According to r2SCAN + SOC, electrons in TiSe5 (space group Cmcm) (remark: The undoped crystal's own electrons and holes change the coefficient by 10 μV/K or more up to 10¹⁹ per cm³ at 300 K, up to 10²⁰ at 600 K and up to 10²⁰ at 900 K, and the second set's often at heavier doping and lower temperature too. Those values hang on the gap, and on giving electrons and holes the same relaxation time. r2SCAN usually makes a gap too narrow) has a Seebeck coefficient at room temperature and a carrier concentration of 1e+18 cm⁻³ of -94 μV/K, a Seebeck coefficient at room temperature and a carrier concentration of 1e+19 cm⁻³ of -243 μV/K, a Seebeck coefficient at room temperature and a carrier concentration of 1e+20 cm⁻³ of -129 μV/K and a Seebeck coefficient at room temperature and a carrier concentration of 1e+21 cm⁻³ of -31 μV/K.

According to r2SCAN meta-GGA, CuAg8Ga2 (space group C2/m) has a Ga 4p orbital occupancy per atom of 2.5 and an occupied Ga 4p band center relative to the Fermi level of -3.54 eV.

According to HISS, HgIn4As4S (space group R3m) has a mean atomic volume of 27.5 Å^3/atom.

At the HSE06 + SOC level, La3RuI3 (space group P21/m) shows an intrinsic carrier concentration at room temperature of 6e+18 cm^-3, an intrinsic carrier concentration at 600 K of 5.9e+19 cm^-3 and an intrinsic carrier concentration at 900 K of 1.6e+20 cm^-3.

At the HSE06 hybrid DFT level, Cs2SbCl4F2 (space group P-1) shows a theoretical band gap of 1.11 eV.

According to HSE06 hybrid DFT, T2-phase sodium metaniobate has a theoretical minimum direct energy gap of 3.34 eV. In the lab, NaNbO3 (Pbcm) shows a smallest direct gap of 4.45 eV (295 K, spectroscopic ellipsometry).

According to r2SCAN meta-GGA, LuO3 (space group Cmcm) (biaxially strained by -2% in the (001) plane) has a lattice constant a of 3.781 angstrom, a b of 12.72 angstrom, a c-axis length of 3.655 angstrom, a mass per unit volume of 8.425 g/cm^3, a mean nearest-neighbor separation of 1.734 angstrom and a shortest Lu nearest-neighbour distance of 2.144 angstrom.

At the r2SCAN+U+rVV10 level, CsCdVCl6 (space group C2) shows a theoretical band gap of 1.62 eV.

At the r2SCAN with HSE06 band edges level, a lithium substitutional on calcium in calcium tetraborate (space group Pmn21) (at the chemical potential limit most favorable to the defect) (remark: further charges may be stable) shows an energy of formation for net charge +1 with the electron chemical potential at the VBM of 2.56 eV, an energy of formation for net charge 0 with the electron chemical potential at the VBM of 1.73 eV and an energy of formation for net charge -1 with the electron chemical potential at the VBM of 3.39 eV.

At the r2SCAN with HSE06's shift level, melt-quenched amorphous Sb36Te39Se25 (remark: a learned potential made the glass; this method failed a lab check: Tauc gap, between like materials) shows a theoretical optical band gap (Tauc) of 0.887 eV.

According to r2SCAN+rVV10 shifted to the HSE06 gap, InSe3 (space group P1) has a n (λ = 589 nm, E at 25° to a) of 3.24, a principal refractive index at 589 nm (8° from b) of 3.41 and a 589 nm refractive index for polarization 36° off the c-axis of 3.83.

At the r2SCANh level, LaV2Al20 (space group Fd-3m) shows a heat of formation of -0.24 eV atom⁻¹.

According to r2SCAN + SOC, Ba2AuSb (space group Fm-3m) (remark: The undoped crystal's own electrons and holes change the coefficient by 10 μV/K or more up to 10¹⁹ per cm³ at 900 K, and the second set's often at heavier doping and lower temperature too. Those values hang on the gap, and on giving electrons and holes the same relaxation time. r2SCAN usually makes a gap too narrow. HSE06 gives these bands a gap of 0.90 eV) has an intrinsic carrier concentration at 600 K of 3.4e+16 cm^-3 and an intrinsic carrier concentration at 900 K of 1.1e+18 cm^-3.

At the r2SCAN meta-GGA level, the (100) face of CoPdP (space group P4/nmm) (terminated by a half layer of CoPdP, with CoPdP beneath) shows a Δz of surface Co (positive away from the slab center) of -0.13 angstrom, a Δz of surface Pd (positive away from the slab center) of -0.41 angstrom and a Δz of surface P (positive away from the slab center) of -0.06 angstrom.

According to r2SCAN meta-GGA, Ca2In (space group P-62m) has a mean atomic volume of 33.0 Å^3/atom. In the lab, Ca2In (Pnma) shows a volume of 32.53 Å³/atom (diffraction).

According to HSE06 hybrid DFT, orthorhombic palladium disulfide has a theoretical band gap of 1.78 eV. Measurements on it find a band gap of 0.7 eV.

According to DFT (PBEsol), a copper substitutional on zinc in Cd2ZnSSe2 (space group Cmc21) (site fraction 1/6) has a theoretical largest Eg near the Fermi energy of 0.701 eV and a theoretical highest occupied to lowest unoccupied eigenvalue gap of 0.000 eV.

According to r2SCAN+rVV10, P63/mmc MoSe2(0001) on Fd-3m MgAl2O4(111) has a work of separation per unit area of 0.774 J/m2, a minimum interfacial distance of 2.43 angstrom and an interface dipole Δ of 0.607 eV.

According to HSE06 hybrid DFT, the tin–vacancy complex (Sn_In–V_P) in indium monophosphide has a pairing energy (Fermi energy at the valence band edge, isolated defects minus complex) of -0.37 eV, a pairing energy (Fermi energy at mid-gap, isolated defects minus complex) of 0.20 eV, a pairing energy (Fermi energy at the conduction band edge, isolated defects minus complex) of 0.76 eV and a pairing energy (neutral defects, isolated defects minus complex) of 1.16 eV.

According to r2SCAN with HSE06 band edges, interstitial strontium in scheelite strontium tungsten oxide (space group I41/a) (remark: further charges may be stable) has a zero-phonon line for hole capture in charge state +1 of 4.04 eV, a mean phonon energy of the q → q + 1 hole-capture transition with q = +1 of 73 meV and an emission peak energy for radiative hole capture in charge state +1 of 2.86 eV.

At the r2SCAN+rVV10 level, fcc argon (space group Fm-3m) shows a mean atomic volume of 34.8 Å^3/atom.

According to r2SCAN meta-GGA, Sc3B4C (space group R-3m) has a heat of formation of -0.78 eV atom⁻¹.

At the r2SCAN+rVV10 level, In2TeSe4 (space group I4/m) (at a temperature of 300 K) shows an ω at 50% κph accumulation (100 nm grains) of 40 cm^-1 and an ω at 90% κph accumulation (100 nm grains) of 109 cm^-1.

At the r2SCAN+rVV10 level, AgCuAl2Te4 (space group I-42m) shows an Ag c-axis RMS displacement at 298 K of 0.163 angstrom, an rms thermal displacement of Ag atoms normal to the c axis at 298 K of 0.151 angstrom, a Cu c-axis RMS displacement at 298 K of 0.130 angstrom, an rms thermal displacement of Cu atoms normal to the c axis at 298 K of 0.139 angstrom, an Al c-axis RMS displacement at 298 K of 0.114 angstrom and an rms thermal displacement of Al atoms normal to the c axis at 298 K of 0.112 angstrom.

At the r2SCAN meta-GGA level, CaAg2Au8 (space group C2/m) shows an unscreened Drude ħω_p of 5.92 eV, a minimum unscreened ħω_p over polarizations of 5.47 eV, a −ε1/ε2 at 633 nm of 1.7, a solar energy absorption of an opaque layer of 26 %, a luminous transmittance of a 10 nm thick film of 45 % and a width of the energy range where the principal components of Re ε differ in sign of 0.00 eV.

At the DFT (PBEsol) level, Cs2KMoBrF5 (space group I4mm) shows a Hill-averaged shear modulus GH of 8.25 GPa, a Hill Young's modulus EH of 21.79 GPa, a maximum zone-centre vibrational frequency of the computational cell of 476.5 cm^-1, a polycrystalline Poisson's ratio ν (Hill average) of 0.320, a longitudinal wave speed cL in a polycrystal of 2.758 km/s and a S-wave velocity of the polycrystalline material of 1.419 km/s.

At the r2SCAN meta-GGA level, Li3AlBi2 (space group Ibam) shows a hole eff. mass (c direction) of 0.18 mₑ, a hole effective mass along [100] of 0.33 mₑ and a hole eff. mass (b direction) of 0.69 mₑ.

At the r2SCAN+rVV10 level, C14H10F3NO (space group P-1) shows an average atomic basin volume of carbon from Bader analysis of 9.6 Å^3, an average atomic basin volume of hydrogen from Bader analysis of 5.5 Å^3, an average atomic basin volume of oxygen from Bader analysis of 18.0 Å^3, an average atomic basin volume of nitrogen from Bader analysis of 13.6 Å^3 and an average atomic basin volume of fluorine from Bader analysis of 14.8 Å^3.

At the r2SCAN+rVV10 level, YH2Br (space group P-3m1) (at a temperature of 300 K) shows a median mean free path Λ of thermal energy carriers of 29 nm, a median vg of heat-carrying phonons of 2.4 km/s and a median lifetime of heat-carrying phonons of 11 ps.

According to r2SCAN+U, La2ZnMnO6 (space group C2/m) has a Mn 3d orbital occupancy per atom of 4.8, a centre of gravity of the occupied Mn 3d states with respect to the top of the valence band of -3.62 eV, an O 2p orbital occupancy per atom of 4.9 and a centre of gravity of the occupied O 2p states with respect to the top of the valence band of -2.25 eV.

At the r2SCAN+rVV10 level, C15 KBi2 shows an optical absorption per unit volume of a small spherical particle in water between 400 and 700 nm of 48 μm²/μm³ and an optical absorption per unit volume of a small spherical particle in water between 700 and 1350 nm of 1.2 μm²/μm³.

At the r2SCAN meta-GGA level, the AlN (0001)/TaPd3 interface shows an interfacial energy σ of 2.01 J/m2.